First-principles data

According to DFT (r2SCAN), SC16 gallium arsenide (space group Pa-3) has a computed band-gap energy of 0.00 eV. Experimentally, GaAs (phase not stated) has a band gap of 1.42 eV (approximate, undoped). According to r²SCAN+rVV10, As<sub>2</sub>Te<sub>3</sub> (201) on Ba<sub>2</sub>ZnN<sub>2</sub> (110) has a work of separation of 0.43 J m-2, a shortest nearest-neighbour distance across the interface of 2.98 angstrom and an interface dipole potential step ΔV of 1.33 eV. According to DFT (PBEsol), neutral Ag on the Al site (next to 6 Al and 6 Cu) in Al<sub>2</sub>Cu<sub>3</sub>Ag<sub>2</sub> (space group R3m) (28-atom cell, from the pure elements) has an E<sub>form</sub> of 0.28 eV. According to hybrid DFT (HSE06), C<sub>14</sub>H<sub>18</sub>N<sub>2</sub>O<sub>5</sub> (space group P-1) has a computed band-gap energy of 3.86 eV. At the DFT (r2SCAN) level, monoclinic indium vanadate (space group C2/m) shows a mean Bader atomic volume of indium of 11.8 Å³, a mean Bader atomic volume of vanadium of 7.6 Å³ and a mean Bader atomic volume of oxygen of 15.8 Å³. At the DFT (r2SCAN) level, Al<sub>2</sub>Pr<sub>2</sub>SrO<sub>7</sub> (space group I4/mmm) shows an electron effective mass in the ab plane of 0.54 m0 and an effective mass of electrons along the crystallographic c axis of 0.82 m0. According to DFT (r2SCAN), the (101) surface of MgCuLaS<sub>3</sub> (space group P2<sub>1</sub>/m) (top layer S, then Mg, from the bulk band edges) has a surface ionization potential (IP) of 5.20 eV. At the DFT (r2SCAN) level, La<sub>2</sub>O<sub>3</sub> (lanthanum oxide) (space group Pbcn) shows an E<sub>f</sub> of -3.63 eV per atom. In experiments on La2O3 (P-3m1), the formation enthalpy is -1793 kJ/mol (298 K, combustion calorimetry). According to DFT (r2SCAN), Ba3Si5 (space group Cmcm) has a L* value of 66, an a* of -3, a color parameter b* of -1 and a C* of 3. According to DFT (r2SCAN), W<sub>2</sub>Sc (space group P6<sub>3</sub>/mmc) has a volume of 18.4 Å3/atom. According to r²SCAN+rVV10, Mg<sub>3</sub>K<sub>2</sub>GeAs<sub>4</sub> (space group C222) has a mean Bader atomic volume of potassium of 23.2 Å³, a mean Bader atomic volume of magnesium of 6.7 Å³, a mean Bader atomic volume of germanium of 19.6 Å³ and a mean Bader atomic volume of arsenic of 43.1 Å³. At the r²SCAN+rVV10 level, W<sub>5</sub>Si<sub>3</sub> (101) on CuBS<sub>2</sub> (101) shows a shortest nearest-neighbour distance across the interface of 2.33 angstrom and an interface dipole potential step ΔV of 0.0903 eV.